Q: What does Hartree-Fock give for Hg4ZnS5 (#119)?
A: The calculated smallest direct gap is 6.720 eV.

Task: estimate the B3LYP result for F (#64) (at p = 8 GPa).
Answer: calculated smallest direct gap 6.210 eV

Task: estimate the HSE06 result for BiAlO3 (#148).
Answer: calculated smallest direct gap 4.624 eV

Q: What does HSE06 give for CaSnSeO6 (#149)?
A: The calculated smallest direct gap is 4.413 eV.

Task: estimate the mBEEF result for ScInGa2N4 (P3m1).
Answer: calculated smallest direct gap 1.570 eV

Q: What does HSE06 give for Zr2Pt2GaSb (#122)?
A: The calculated smallest direct gap is 1.413 eV.

Task: estimate the HSE12s result for an atomically thin sheet of Mo2S2SeTe (+0.8% in-plane biaxial strain).
Answer: calculated smallest direct gap 1.690 eV and hole mass (harmonic mean over directions) 0.525 m_e

Task: estimate the r²SCAN result for Rb2TeO2F4 (#87) (uniaxially strained by -0.8% along [001]).
Answer: calculated smallest direct gap 4.090 eV

Q: What does r²SCAN give for Pb4Sn3Te7 (#160)?
A: The calculated smallest direct gap is 0.627 eV.

Task: estimate the WC result for rutile GeO2 (P42/mnm).
Answer: calculated smallest direct gap 1.539 eV
In the lab, it shows a band gap of 4.68 eV (rutile, 10 K, optical absorption).

Task: estimate the HSE06 result for LiAgO2 (#12).
Answer: calculated smallest direct gap 2.584 eV

Q: What does LDA+U give for Sc2O3 (#194)?
A: The calculated smallest direct gap is 3.092 eV.
In experiments on Sc2O3 (Ia-3), the band gap is 5.9 eV (single crystal).